Calculated properties

Task: estimate the r2SCAN meta-GGA result for CaP2O6 (calcium metaphosphate) (Cc).
Answer: elastic constant (C44) 41.0 GPa, elastic constant (C55) 45.9 GPa, elastic constant (C66) 40.3 GPa, elastic constant (C15) 16.5 GPa, elastic constant (C25) -12.3 GPa and elastic constant (C35) 20.3 GPa

Q: What does r2SCAN meta-GGA give for ZrCo5B2 (Immm)?
A: The absorption of a small sphere in water (400 to 700 nm) is 13 μm²/μm³ and the absorption of a small sphere in water (700 to 1350 nm) is 4.4 μm²/μm³.

Q: What does WC give for LuRhF6 (R-3) (remark: doubtful)?
A: The electron effective mass is 1.68 electron masses.

Q: What does r2SCAN meta-GGA give for CdSnGeAsP (P1)?
A: The quadrupole coupling size (Ge) is 48.0 MHz, the highest NQR line (Ge) is 7.96 MHz, the field gradient Vzz (As) is 6.35 ×10²¹ V/m², the field gradient's asymmetry (As) is 0.76, the quadrupole coupling size (As) is 47.8 MHz and the highest NQR line (As) is 26.1 MHz.

Task: estimate the r²SCAN+rVV10 result for TiRu(110) on BaSb2O6(10-11).
Answer: shortest distance across 1.90 Å and interface dipole 0.280 eV

Task: estimate the r2SCAN meta-GGA result for Ba2IrGa7 (P-4m2).
Answer: field gradient Vzz (Ba) 0.68 ×10²¹ V/m², quadrupole coupling size (Ba) 3.87 MHz and highest NQR line (Ba) 1.94 MHz

Task: estimate the r²SCAN+rVV10 shifted to the HSE06 gap result for Fr2PtO2 (I4/mmm).
Answer: refractive index at 589 nm (across c) 1.90 and refractive index at 589 nm (along c) 2.30

Q: What does r2SCAN meta-GGA give for SrAl4S7 (Pmn2_1)?
A: The energy above hull is 42 meV/atom, the cohesive energy is 4.54 eV/atom and the density is 2.51 g/cm³.

Task: estimate the r²SCAN+rVV10 result for C58H42 glass (1.526 g/cm3) (remark: a learned potential made the glass).
Answer: harmonic heat capacity (100 K) 0.312 J/(g K), harmonic heat capacity (150 K) 0.498 J/(g K), harmonic heat capacity (200 K) 0.684 J/(g K), harmonic heat capacity (250 K) 0.874 J/(g K), harmonic heat capacity (300 K) 1.06 J/(g K) and harmonic heat capacity (400 K) 1.42 J/(g K)

Q: What does r²SCAN+rVV10 give for C13H18BrNO2 (P-1)?
A: The bulk modulus is 13 GPa.

Q: What does r²SCAN, Reuss's bound at 300 K give for LuNi2B2C (lutetium nickel borocarbide) (I4/mmm)?
A: The bulk modulus is 195 GPa.

Q: What does r2SCAN meta-GGA give for Ir2Te3 (Pbcn)?
A: The plasma frequency is 0.71 eV, the rms Fermi velocity is 2.75 ×10⁵ m/s, the resistivity times mean free path is 295 ×10⁻¹⁶ Ω m², the lowest plasma frequency is 0.58 eV, the highest plasma frequency is 0.89 eV and the resistivity times mean free path along best axis is 218 ×10⁻¹⁶ Ω m².

Q: What does DFT (PBEsol) give for Na3MnH6 (R-3) (-3.6% biaxial strain in the (11-20) plane, other dimensions held)?
A: The magnetic moment is 0.2 μB per atom.

Task: estimate the r²SCAN+rVV10 result for HfO2(010) (Pbca) on AlP(110).
Answer: work of separation 2.02 J/m², shortest distance across 1.79 Å and interface dipole -0.84 eV

Task: estimate the r²SCAN+rVV10 result for P63/mmc Ti2GaN(0001) on F-43m ZnSe(111)A.
Answer: shortest distance across 2.50 Å and interface dipole 1.54 eV

Task: estimate the rVV10 result for C10H8BrN3O2 (P2_1/m) (-2% biaxial strain in the (001) plane).
Answer: volume 10 Å³ per atom
Experimentally, unstrained C10H8BrN3O2 (P21/m) has a volume of 11.20 Å³/atom (250 K, diffraction).

Q: What does r2SCAN meta-GGA give for SrCd2O3 (P-3m1)?
A: The formation energy is -1.8 eV per atom.

Q: What does r²SCAN shifted to the HSE06 gap give for La2MoO6 (I-42m)?
A: The refractive index at long wavelengths is 1.99, the electronic permittivity is 3.96, the refractive index at 589 nm is 2.03, the birefringence at long wavelengths is 0.029, the birefringence at 589 nm is 0.032 and the Abbe number is 32.

Task: estimate the r²SCAN+rVV10 result for TiS2I2 (C2/m).
Answer: electrons per atom (filled shells, Ti 3d) 2.7, electrons per atom (filled shells, S 3p) 4.2, electrons per atom (filled shells, I 5p) 5.3 and band centre from the valence band top (filled shells, I 5p) -1.89 eV

Task: estimate the r2SCAN meta-GGA result for AlB2-type uranium diboride (remark: the magnetic order is undecided).
Answer: magnetic moment 0.4 μB per atom

Task: estimate the r2SCAN meta-GGA result for Fe7Co4Ga (P-1).
Answer: states at the Fermi level 0.42 per eV per atom

Task: estimate the DFT (PBEsol) result for Ga substituting for Sn in CaLa2CSn (P2/m) (1 in 6).
Answer: density of states within about 0.4 eV of the Fermi level 0.510 states/eV per atom

Task: estimate the DFT (PBEsol) result for Ga3B4P7 (R3m) (remark: without LO-TO splitting).
Answer: highest zone-center phonon 750 cm⁻¹

Task: estimate the r2SCAN meta-GGA result for Hg7Se6Te (R3m).
Answer: lowest optical phonon at the zone centre (negative if imaginary) 12.81 cm⁻¹

Task: estimate the r2SCAN meta-GGA result for LaCo6Sn4 (P-6m2).
Answer: electrons per atom (filled shells, La 5d) 2.5, band centre from the Fermi level (filled shells, La 5d) -2.46 eV, electrons per atom (filled shells, La 4f) 0.2, band centre from the Fermi level (filled shells, La 4f) -1.50 eV, electrons per atom (filled shells, Co 3d) 7.8 and band centre from the Fermi level (filled shells, Co 3d) -2.31 eV

Task: estimate the DFT (PBEsol) result for a (110)-oriented Hf2NbCN2 surface (I4mm) (4.5 Å film).
Answer: work function 2.8 eV

Task: estimate the r²SCAN+rVV10 result for RbCuPuCl5 (C2/c).
Answer: electron density of states mass 6.7 m_e, effective density of conduction states at 300 K 4.3e+20 per cm³, distance to the next conduction band of its spin 0.00 eV, distance to the conduction bottom of the other spin 1.69 eV, hole mass 13 m_e and hole density of states mass 8.1 m_e

Task: estimate the r2SCAN meta-GGA result for Ca4ZnO5 (I4).
Answer: energy above hull 61 meV/atom, cohesive energy 5.24 eV/atom and density 3.90 g/cm³

Task: estimate the r²SCAN with HSE06 band edges result for Nb-site Ti in KNaLaNbO5 (P4/nmm) (remark: further charges may be stable).
Answer: transition level below conduction band (+1/0) 4.20 eV, transition level above valence band (0/-1) 1.29 eV and transition level below conduction band (0/-1) 3.78 eV

Q: What does r²SCAN+D3(BJ)-ATM+SOC give for a neutral Mg-site vacancy in SrMg2Pd (Cmcm) (32-atom cell, from the pure elements) (remark: doubtful: it includes the strain energy of another functional's geometry)?
A: The formation energy is 1.3 eV.

Task: estimate the DFT (PBEsol) result for a (010)-oriented BaPd2SnSb surface (P2_1/m) (9.3 Å film) (remark: doubtful).
Answer: density of states within about 0.2 eV of the Fermi level 0.677 states/eV per atom

Task: estimate the r²SCAN+rVV10 result for Rb2TeSe2 (Cmc2_1).
Answer: gap slope with pressure -9.7 meV/GPa, calculated gap slope with log volume 0.18 eV, calculated least direct gap slope with log volume -0.47 eV and hydrostatic bulk modulus 18.3 GPa